{"formula": "beta′-MoO3", "sg": "P21/c", "case": "+1% biaxial strain in the (001) plane", "xc": "r2SCAN", "remark": "without LO-TO splitting", "top zone-centre optical mode [cm⁻¹]": 1030, "observed": "unstrained MoO3 (orthorhombic alpha, Pnma): highest zone-centre phonon = 996 cm⁻¹ (300 K, micro-Raman)"}
{"formula": "TiP-type AsZr", "sg": "P63/mmc", "xc": "r2SCAN", "ħω_p [eV]": 2.9, "⟨v_F²⟩^(1/2) [×10⁶ m/s]": 0.44, "N(EF) for both spins [per eV per atom]": 0.36, "electron–phonon mass-enhancement parameter λ": 0.25, "λtr": 0.30, "phonon energy at which the cumulative transport electron-phonon coupling reaches half its total [meV]": 18}
{"formula": "C7H7BrN2S", "sg": "P-1", "xc": "r2SCAN+rVV10", "2p orbital population per C atom (occupied states)": 2.7, "barycentre of the filled part of the C 2p band referenced to the valence band edge Ev [eV]": -5.13, "1s orbital population per H atom (occupied states)": 0.6, "barycentre of the filled part of the H 1s band referenced to the valence band edge Ev [eV]": -6.72, "2p orbital population per N atom (occupied states)": 3.9, "barycentre of the filled part of the N 2p band referenced to the valence band edge Ev [eV]": -5.87}
{"formula": "HfO2–Si3Ge interface", "xc": "r2SCAN with hybrid band edges", "remark": "a learned potential made the glass; this method failed its lab check", "conduction band discontinuity (insulator relative to the semiconductor) [eV]": 1.704, "valence band discontinuity (barrier for holes) [eV]": 3.613}
{"formula": "FeI6U", "sg": "C2/m", "xc": "HSE06", "calculated minimum direct band gap [eV]": 2.55}
{"formula": "BiO2Y2", "sg": "I4/mmm", "case": "at T = 600 K", "xc": "r2SCAN", "remark": "metallic, and in good metals electrons carry most of the heat; the lattice part leaves out scattering by electrons, so may be too high", "lattice thermal conductivity κL in the a direction [W/mK]": 2.9, "κL along b [W/mK]": 2.9, "phonon thermal conductivity parallel to c [W/mK]": 0.53}
{"formula": "Ba2O6SnTi", "sg": "Fm-3m", "xc": "HISS", "atomic volume [A^3/atom]": 13.1}
{"formula": "CuSiZn", "sg": "F-43m", "xc": "LDA", "DOS near EF (about ±0.2 eV) [states/eV per atom]": 0.289, "average electron speed at the Fermi level [10⁵ m/s]": 10.85}
{"formula": "GaInPd2", "sg": "P21", "xc": "r2SCAN", "Re εr at 633 nm wavelength": -4.6, "dielectric loss factor ε″ at 633 nm wavelength": 29}
{"formula": "Ag4Au", "sg": "I4/mmm", "xc": "PBEsol", "DOS near EF (about ±0.2 eV) [states/eV per atom]": 0.244, "arithmetic mean of the Voigt and Reuss shear moduli [GPa]": 34.14, "Young's modulus (Voigt–Reuss–Hill average) [GPa]": 94.17, "C11 [GPa]": 192.7, "C12 [GPa]": 83.15, "C13 [GPa]": 115.3}
{"formula": "Hf2ZrPd3", "sg": "P4/mmm", "xc": "r2SCAN", "unsigned quadrupole coupling constant (QCC) of Zr [MHz]": 6.94, "maximum zirconium nuclear quadrupole resonance (NQR) frequency [MHz]": 2.08}
{"formula": "Ag4BrCl2I", "sg": "I-4", "xc": "r2SCAN", "formation energy per atom [eV per atom]": -0.52}
{"formula": "CaFe2O4-type In2O4Sr", "xc": "r2SCAN", "heat capacity per unit mass at 300 K [J g⁻¹ K⁻¹]": 0.385}
{"formula": "La2Ru5B4", "sg": "Fmmm", "xc": "r2SCAN", "atomic volume [A^3/atom]": 14.4}
{"formula": "PdCrO2", "sg": "R-3m", "case": "neutral Pd vacancy, Pd-rich", "xc": "r2SCAN+U", "formation energy of the unrelaxed defect [eV]": 1.75, "change in total magnetic moment [μB]": 0.0}
{"formula": "DyB2C2", "sg": "P4/mbm", "xc": "r2SCAN", "imaginary part of the interband dielectric function at 0.5 eV": 16, "imaginary part of the interband dielectric function at 0.75 eV": 15, "imaginary part of the interband dielectric function at 1 eV": 4.8, "imaginary part of the interband dielectric function at 1.25 eV": 2.3, "imaginary part of the interband dielectric function at 1.5 eV": 1.3, "imaginary part of the interband dielectric function at 2 eV": 5.6}
{"formula": "Sr4Au", "sg": "I4/m", "xc": "r2SCAN", "5d orbital population per Au atom (occupied states)": 9.9, "mean energy of the filled gold 5d states measured from the Fermi level [eV]": -4.52}
{"formula": "As3GaHf2", "sg": "P-4m2", "xc": "r2SCAN", "free-carrier plasma energy without interband screening [eV]": 4.31, "lowest of the three principal unscreened plasma energies [eV]": 2.41, "lowest plasmon excitation energy [eV]": 19.06, "solar absorptance at zero transmittance [%]": 49, "daylight transmittance of a 10 nm film [%]": 34, "width of the hyperbolic frequency range [eV]": 0.00}
{"formula": "Ba4FeO8Ru", "sg": "Cmmm", "xc": "r2SCAN+U", "net magnetization [Bohr magnetons per atom]": 0.00}
{"formula": "AgCd2Cu3Si2Te8", "sg": "C2", "xc": "HSE06", "mixing enthalpy with respect to I-42m Cu2CdSiTe4 and I-42m Ag2CdSiTe4 [meV per atom]": 3.751}
{"formula": "BaLa7Mg5Nb3O24", "sg": "P1", "xc": "r2SCAN", "atomic volume [A^3/atom]": 12.7}
{"formula": "matlockite-type BaClF", "sg": "P4/nmm", "case": "at T = 300 K", "xc": "r2SCAN", "lattice thermal conductivity κL in the a direction [W/mK]": 3.3, "κL along b [W/mK]": 3.3, "phonon thermal conductivity parallel to c [W/mK]": 2.2}
{"formula": "AgCs3F7", "sg": "P4/mbm", "xc": "HSE06", "calculated band gap Eg [eV]": 1.09}
{"formula": "Pm-3m YZn(100) on P-31m InSiTe3(0001)", "xc": "r2SCAN+rVV10", "remark": "this method failed a lab check: work of separation", "ideal work of separation [J m⁻²]": 2.07}
{"formula": "AgAl3As2Se2", "sg": "P-4m2", "xc": "r2SCAN", "% change in a per 1% change in cell volume": 0.34, "Δc/c0 in percent at a ΔV/V0 of 1%": 0.33}
{"formula": "AlSiS3", "sg": "P-31m", "xc": "r2SCAN+rVV10", "electron affinity of the monolayer [eV]": 3.19, "geometric thickness of one layer (without vdW radii) [Å]": 3.07, "layer strain upon isolation from the bulk [%]": 0.0, "bulk layer spacing d [Å]": 6.41, "minimum interlayer atom–atom distance [Å]": 3.77}
{"formula": "Cu2Mg(PO4)2", "sg": "P1", "xc": "Meep, on r2SCAN+U with the gap of HSE06", "ER of the wire-grid polarizer (WGP) at 248 nm [dB]": 4.6, "transmission of the wire grid at 248 nm [%]": 71}
{"formula": "RhCo", "sg": "P4/mmm", "case": "(101) surface, 10.5 Å film", "xc": "BEEF-vdW", "net magnetization [Bohr magnetons per atom]": 1.39}
{"formula": "ScN(100) (Fm-3m) covered by HoAs(100) (Fm-3m)", "xc": "r2SCAN+rVV10 with HSE06 band edges", "remark": "this method failed a lab check: a barrier's change between two metals on one substrate; 4f levels left out", "electron barrier height [eV]": 0.177, "hole barrier height [eV]": 0.746}
{"formula": "CIn4S2Si", "sg": "I-42m", "xc": "HSE06", "calculated band gap Eg [eV]": 1.22}
{"formula": "C12H6N4O2Zn", "sg": "Pc", "xc": "HSE06", "calculated band gap Eg [eV]": 3.09}
{"formula": "BaSr3Pd", "sg": "Pm-3m", "xc": "HSE06", "calculated band gap Eg [eV]": 0.00}